First-principles data

HSE gives Cd3SnSe4 (space group I-42m) a theoretical smallest direct gap of 2.144 eV.
TASK predicts that NaZnSH (space group R-3m) has a theoretical smallest direct gap of 4.637 eV.
HSE predicts that a (001)-oriented surface of lithium hexafluorostannate (Li2SnF6) (space group P4_2/mnm) (film thickness 18.4 Å) has a theoretical smallest direct gap of 7.745 eV.
rVV10 predicts that a nanosheet of Sb6S4Se2Te3 (space group Cm) (number of layers: 2) has a theoretical smallest direct gap of 0.419 eV.
HISS gives a (010)-oriented ordered Sn0.25Si0.25Ge0.5 surface (space group Pmc2_1) (film thickness: 21.3 Å, termination: H) a theoretical smallest direct gap of 1.068 eV.
HSE predicts that Al6MoO12 (space group R-3) has a theoretical smallest direct gap of 3.979 eV.
DFT-LDA predicts that β-tellurium trioxide (uniaxial [0001] strain of +2%) has a theoretical smallest direct gap of 1.117 eV.
HSE06+D3 gives sulphur (S) (space group P3_221) a theoretical smallest direct gap of 3.639 eV and a hole mass (harmonic mean over directions) of 1.645 m_e.
HSE gives Al4ZrGeS10 (space group Amm2) (+1% (100) biaxial strain, out-of-plane dimension fixed) a theoretical smallest direct gap of 1.608 eV.
PBE0+SOC predicts that scandium(III) selenide (Sc2Se3) (space group Pnma) (+4.5% (001) biaxial strain) has a theoretical smallest direct gap of 1.597 eV, an energy relative to the unstrained cell of 33.23 meV/atom and a mean in-plane stress, positive in tension of 5.010 GPa. When unstrained Sc2Se3 (Fddd) is measured, the band gap is 2.13 eV.
HSE predicts that HfSiGe2O8 (space group C2/m) has a theoretical smallest direct gap of 4.363 eV.
M06 gives chalcopyrite NaPN2 (space group I-42d) a theoretical smallest direct gap of 7.447 eV.
N12 gives KZnAs (space group P4/nmm) a theoretical smallest direct gap of 0.255 eV.
HSE predicts that Sc2STeSe (space group P2/m) has a theoretical smallest direct gap of 0.922 eV.
HSE06@PBE predicts that MgHgBeS3 (space group P3m1) has a theoretical smallest direct gap of 2.050 eV.
HISS predicts that C14H14N4O6 (space group P-1) (+3% [100] uniaxial strain, lateral dimensions fixed) has a theoretical smallest direct gap of 4.284 eV.
GGA-PBEsol gives InAl2BN4 (space group P-42m) (+1% (001) biaxial strain) a theoretical smallest direct gap of 1.860 eV.
HSE gives PZO (PbZrO3) (space group P2_1/m) (uniaxial [010] strain of -2.4%) a theoretical smallest direct gap of 4.096 eV, an energy relative to the unstrained cell of 4.094 meV/atom and a uniaxial stress, positive in tension of -3.711 GPa.
HSE06+D3 gives C18H12N4 (space group P-1) (-1.5% (001) biaxial strain) a theoretical smallest direct gap of 2.298 eV.
GLLB-SC gives ordered In0.5Al0.5N (space group P3m1) (at p = 4 GPa) a theoretical smallest direct gap of 2.124 eV. In the lab, In0.5Al0.5N (alloy, wurtzite, P63mc) shows an optical gap of 2.56 eV (film, sputtered on sapphire, degenerate n-type 10^20-10^21 cm-3, Burstein-Moss shifted).
GW (G0W0 from r²SCAN) predicts that Ca5MgTe5S (space group Cm) (+1.5% (100) biaxial strain) has a theoretical smallest direct gap of 3.501 eV.
HSE gives LiHfIrSn (space group F-43m) a theoretical smallest direct gap of 2.919 eV.
r²SCANh gives LiAlS2O8 (space group C2/m) a theoretical smallest direct gap of 7.905 eV.
BLYP gives ordered K1.5Na0.5ZnSe2 (space group Cm) a theoretical smallest direct gap of 2.091 eV.
HSE06+D3 predicts that a nanosheet of gallium(II) selenide (GaSe) has a theoretical smallest direct gap of 2.864 eV.
HLE16 gives CsK2Bi (space group Fm-3m) (cell parameters taken from CsK2Sb) a theoretical smallest direct gap of 1.329 eV.
MGGAC gives ScAl2N3 (space group P-6m2) (uniaxial [1-100] strain of +1.5%) a theoretical smallest direct gap of 3.451 eV.
HSE gives AlInGa2S4Se2 (space group P1) (+2.4% uniaxial strain along [010], other dimensions held) a theoretical smallest direct gap of 1.786 eV, an energy relative to the unstrained cell of 2.332 meV/atom and a uniaxial stress, positive in tension of 1.238 GPa.
WC predicts that ordered BaLaAgSe0.5S2.5 (space group Cm) (cell parameters taken from Sr2La2Ag2SeS5) has a theoretical smallest direct gap of 0.933 eV.
TM predicts that rutile HfO2 (space group P42/mnm) (-2% biaxial strain in the (001) plane) has a theoretical smallest direct gap of 4.064 eV. Experiment gives unstrained HfO2 (monoclinic, P21/c) a smallest direct gap of 5.61 eV (powder, 300 K, diffuse reflectance).
PBE0 gives double perovskite Ba2ScNbO6 (at p = 4 GPa) a theoretical smallest direct gap of 5.014 eV.
MS0 gives CaMgPH (space group P6_3mc) a theoretical smallest direct gap of 2.937 eV.